Simulation summary

- Fe1 Ge1 O1 (space group Amm2, #38): r2SCAN (remark: has imaginary modes; without LO-TO splitting) ω_max(Γ) 451 1/cm
- Mg1 N1 O1 Y1 (space group P4/mmm, #123): LDA (remark: without LO-TO splitting) ω_max(Γ) 531 1/cm
- platinum telluride Pt₂Te₃ (space group R3̄m, #166): r²SCAN+rVV10 (remark: without LO-TO splitting) ω_max(Γ) 178 1/cm
- KNaAg2C4N4 (space group P2/m), at 2 GPa: PBEsol (remark: without LO-TO splitting) ω_max(Γ) 2175 1/cm
- Ag1 F6 Sb1 Se2 (space group C2/c, #15): r2SCAN (remark: without LO-TO splitting) ω_max(Γ) 665 1/cm
- Pd-Mg compound Pd₅Mg (space group Cmmm, #65): r2SCAN (remark: without LO-TO splitting) ω_max(Γ) 259 1/cm
- Al2 Ir3 Mn3 Ta3 Tl1 (space group Imm2, #44), -0.75% equibiaxial strain in (001): PET-OMat-S (machine-learned potential) (remark: without LO-TO splitting) ω_max(Γ) 321 1/cm
- copper zinc chromium selenide Cu₃ZnCr₈Se₁₆ (space group R3m, #160): r2SCAN (remark: without LO-TO splitting) ω_max(Γ) 283 1/cm
- ordered NaLi₂P₀.₅Sb₀.₅ (space group Pmm2, #25): PET-MAD-S 1.6 (machine-learned potential) (remark: without LO-TO splitting) ω_max(Γ) 454 1/cm
- barium aluminum tantalum oxide Ba₂AlTaO₆ (space group P4/mmm, #123): r2SCAN (remark: without LO-TO splitting) ω_max(Γ) 707 1/cm
- AlGaN2 (space group Pmc21): PBEsol (remark: without LO-TO splitting) ω_max(Γ) 713 1/cm
- Ti-Ni-Pd compound Ti₄NiPd (space group P4/mmm, #123): PBEsol (remark: without LO-TO splitting) ω_max(Γ) 322 1/cm
- Ba12Cl5F19 (space group P-62m): r2SCAN (remark: without LO-TO splitting) ω_max(Γ) 337 1/cm
- copper scandium oxide CuSc₂O (space group R3m, #160), +3% equibiaxial strain in (0001): SevenNet-0 (machine-learned potential) (remark: without LO-TO splitting) ω_max(Γ) 332 1/cm
- Co-Cu-Sn compound CoCu₅Sn₆ (space group R3̄, #148): PET-OMat-S (machine-learned potential) (remark: without LO-TO splitting) ω_max(Γ) 222 1/cm
- β-Sn, +0.8% equibiaxial strain in (100): r2SCAN (remark: without LO-TO splitting) ω_max(Γ) 126 1/cm; vs experimental value: unstrained Sn (beta-Sn, body-centred tetragonal, I41/amd): highest zone-centre phonon 125.1 cm⁻¹ (300 K, Raman scattering)
- SrMg2In (space group F-43m): r2SCAN (remark: without LO-TO splitting) ω_max(Γ) 193 1/cm
- L12 Pt₃In (space group Pm3̄m, #221), +1.2% strain applied along the [001] axis: PBEsol (remark: without LO-TO splitting) ω_max(Γ) 186 1/cm
- IrCo6Pt5 (space group Cmmm): PBEsol (remark: without LO-TO splitting) ω_max(Γ) 271 1/cm
- Hf2MnRu (space group Fm-3m), on the lattice of Ta2MnRu: r2SCAN (remark: without LO-TO splitting) ω_max(Γ) 246 1/cm
- beta-TaNO (space group P2₁/c, #14): PBEsol (remark: without LO-TO splitting) ω_max(Γ) 829 1/cm; vs experimental value: highest zone-centre phonon 835 cm⁻¹ (powder, Raman at ambient conditions)
- molybdenum iodide MoI₃ (space group P6₃/mcm, #193): r²SCAN+U+rVV10 (remark: without LO-TO splitting) ω_max(Γ) 209 1/cm
- γ-TiAl (space group P4/mmm), +2.25% uniaxial strain along [110]: r2SCAN (remark: without LO-TO splitting) ω_max(Γ) 316 1/cm
- Re-Rh compound ReRh₂ (space group Cmcm, #63), at 7.5 GPa: PET-OMat-S (machine-learned potential) (remark: without LO-TO splitting) ω_max(Γ) 267 1/cm